We ran r2SCAN on LaMg4Ag in P-62m, hexagonal and found that its formation energy is -0.18 eV per atom. We ran BEEF-vdW on cubic GaMo4S8 and found that its formation energy is -0.77 eV per atom. When Ni2InSn in Pmm2 is calculated with r2SCAN, the formation energy is -0.21 eV per atom. When half-Heusler YNiSb is calculated with LAK, the formation energy is -0.85 eV per atom. We ran r2SCAN on Nd3NiAlS7 in P63, hexagonal and found that its formation energy is -1.87 eV per atom. We ran r2SCAN+U on K2PuCl5 in Pnma and found that its formation energy is -2.40 eV per atom. When Ni3PdSi8 in Pm-3m, cubic is calculated with MS0, the formation energy is -0.13 eV per atom. We ran r2SCAN+rVV10 on C26H16N8O2 in P-1, triclinic and found that its formation energy is 0.05 eV per atom. We ran HSE06 on CsPN2 in C2/c, monoclinic and found that its formation energy is -0.58 eV per atom. We ran r2SCAN+D3(BJ) on ordered Zr1.5Ti0.5PTe2 in Pm, monoclinic and found that its formation energy is -1.22 eV per atom. We ran rVV10 on 3R-WS2 in R3m, rhombohedral and found that its formation energy is -0.90 eV per atom. When WS2 (P63/mmc) is measured, the formation enthalpy is -259.4 kJ/mol (thermochemical tables). When Ca3YTi4O12 in Pm is calculated with r2SCAN+U, the formation energy is -3.49 eV per atom.